{"formula": "Sr₃Pu₂HfAs₆", "sg": "C2/m", "xc": "r²SCAN+rVV10", "calculated E_g [eV]": 0.2}
{"formula": "Rb₃YF₆", "sg": "Fm3̄m", "case": "(110) surface, outermost layer 2 F, subsurface Rb₃YF₂, from the bulk band edges", "xc": "HSE06 hybrid DFT", "valence band maximum below the vacuum level [eV]": 8.9}
{"formula": "MgS", "sg": "F-43m", "xc": "r²SCAN+rVV10", "V/N [Å³/atom]": 23, "experimental value": "MgS (Fm-3m): volume 17.61 Å³/atom (diffraction)"}
{"formula": "Ca₃BiAs", "sg": "Pmmn", "xc": "r²SCAN+rVV10 and r²SCAN", "phonon frequency ω of the mode with the highest Raman intensity [cm^-1]": 240, "percentage contribution of the strongest mode to the total integrated Raman intensity": 35, "Raman efficiency of the strongest peak [×10⁻⁹ per cm per sr]": 2400, "sum of the scattering efficiencies of all Raman lines [×10⁻⁹ per cm per sr]": 6800, "isotropic average of the electronic dielectric tensor": 9.16}
{"formula": "CsSO₃F", "sg": "P2₁/c", "case": "(010) surface, outermost layer half a layer of O, subsurface S, Cs, OF, OF, Cs, S and 4 O, from the bulk band edges", "xc": "HSE06 hybrid DFT", "surface electron affinity (EA) [eV]": 1.1}
{"formula": "Cr₄PuSe₈", "sg": "R3̄m", "xc": "r2SCAN meta-GGA", "Cr 3d partial density of states at the Fermi level per eV per Cr atom": 0.23, "Pu 6d partial density of states at the Fermi level per eV per Pu atom": 0.034, "Pu 5f partial density of states at the Fermi level per eV per Pu atom": 4.41, "Se 4p partial density of states at the Fermi level per eV per Se atom": 0.38}
{"formula": "B20 PtAl", "case": "mobile holes (h⁺)", "xc": "HSE06 + spin-orbit coupling", "thermopower at 300 K for a doping level of 1e+18 cm⁻³ [μV/K]": 17, "thermopower at 300 K for a doping level of 1e+19 cm⁻³ [μV/K]": 17, "thermopower at 300 K for a doping level of 1e+20 cm⁻³ [μV/K]": 19, "thermopower at 300 K for a doping level of 1e+21 cm⁻³ [μV/K]": 24}
{"formula": "tetragonal AlInP₂(100) [zincblende (110)]/tetragonal ZnGeAs₂(110) heterointerface", "xc": "HSE06 hybrid DFT", "remark": "not checked against measurements", "VBO (film − the substrate) [eV]": -0.71, "CBO (film − the substrate) [eV]": 0.43}
{"formula": "CaV₂O₆", "sg": "Pmn2₁", "case": "(110) surface", "xc": "r2SCAN meta-GGA", "surface energy per unit area [J/m^2]": 0.5}
{"formula": "NdNi₂Al₃", "sg": "P6/mmm", "case": "neutral aluminum monovacancy, Al-rich", "xc": "r2SCAN meta-GGA", "formation energy [eV]": 2.5}
{"formula": "2H-WSe₂", "sg": "P6₃/mmc", "case": "complex formed by a tungsten monovacancy and a hydrogen interstitial", "xc": "HSE06 hybrid DFT", "remark": "at or just beyond a band edge in HSE06", "trap level E_t − E_v (2-/3-) [eV]": 1.50, "trap depth E_c − E_t (2-/3-) [eV]": -0.05}
{"formula": "Na3Dy2TmTe6", "sg": "C2/m", "xc": "HSE06 hybrid DFT", "remark": "4f levels left out", "calculated direct band gap [eV]": 2.48, "calculated fundamental gap including spin–orbit effects [eV]": 1.48, "calculated E_g^dir (with SOC) [eV]": 2.34}
{"formula": "Sc₅YN₆", "sg": "P2/m", "xc": "MACE-MPA-0 (machine-learned potential)", "lowest zone-centre optic mode frequency (negative when imaginary) [cm^-1]": 154.9}
{"formula": "Y3Rh2Ag", "sg": "P4/mmm", "xc": "rev-vdW-DF2", "calculated E_g [eV]": 0.0}
{"formula": "Ag₂NiGeSe₄", "sg": "I4̄", "case": "spins alternating (001) planes", "xc": "DFT (PBEsol)", "average DOS within approximately ±0.4 eV of the Fermi level [states/eV per atom]": 0.611, "maximum local spin moment [μ_B]": 0.374, "relative energy E_rel (FM-initialized state taken as zero) [meV per Ni atom]": -0.34}
{"formula": "SmOs₄B₄", "sg": "P4₂/n", "xc": "r2SCAN meta-GGA", "unscreened intraband plasma energy [eV]": 2.01, "unscreened plasma energy (minimum over polarisation directions) [eV]": 1.95, "lowest plasmon energy ħω_pl [eV]": 21.46, "fraction of incident sunlight absorbed by an opaque specimen [%]": 52, "visible transmittance T_vis at a film thickness of 10 nm [%]": 22, "width of the photon-energy range with hyperbolic dispersion [eV]": 0.00}
{"formula": "rhombohedral ScBO₃(101̄1)/TiO₂(101) (P4₂/mnm) heterointerface, coincidence cell 2", "xc": "r²SCAN+rVV10 with HSE06 band edges", "VBO (film − the substrate) [eV]": -0.279, "CBO (film − the substrate) [eV]": 2.66}
{"formula": "SrLa₅In₄", "sg": "P4/mmm", "xc": "AM05", "average DOS within approximately ±0.4 eV of the Fermi level [states/eV per atom]": 1.046}
{"formula": "BaAu₆Ga₂Ge₂", "sg": "P1̄", "xc": "r2SCAN meta-GGA", "imaginary part of the dielectric constant due to interband transitions at 3 eV": 11, "imaginary part of the dielectric constant due to interband transitions at 5 eV": 4.8}
{"formula": "Mg₃Al", "sg": "Imm2", "xc": "r2SCAN meta-GGA", "mean atoms-in-molecules (AIM) charge on Al [e]": -2.33}
{"formula": "Gd2WO6", "sg": "P212121", "xc": "r2SCAN meta-GGA", "percent change in lattice parameter a per 1% change in volume": 0.28, "relative change in lattice constant b (%) for a volume expansion of 1%": 0.34, "percent c-axis strain at 1% volumetric strain": 0.38}
{"formula": "inverse spinel NiFe2O4", "sg": "Imma", "xc": "r²SCAN+D3", "remark": "D3 may have made this false", "spin magnetic moment μ_S on the nickel atom [μ_B]": 1.55, "spin magnetic moment μ_S on the iron atom [μ_B]": 3.81, "experimental value": "NiFe2O4 (Fd-3m): ordered moment 2.22 μB (for Ni, octahedral site, neutron diffraction); NiFe2O4 (inverse spinel, Fd-3m): ordered moment 4.73 μB (for Fe, octahedral B site, neutron diffraction)"}
{"formula": "CaNb₂O₆", "sg": "Pbcn", "xc": "r²SCAN shifted to the HSE06 gap", "long-wavelength index of refraction": 2.10, "electronic part of the relative permittivity (ε_el)": 4.39, "refractive index at a wavelength of 589 nm": 2.15, "double refraction at long wavelengths": 0.069, "Δn at 589 nm": 0.076, "Abbe number (ν_d)": 31, "experimental value": "refractive index 2.18 (fersmite, single crystal, greatest principal value)"}
{"formula": "MnCoB3", "sg": "Cmcm", "xc": "r²SCAN+DMFT at 600 K with a fixed double counting", "magnetic-ion character at the poorer band edge in DMFT, set to 0 if gapless or if a wide band determines the gap [%]": 0.00}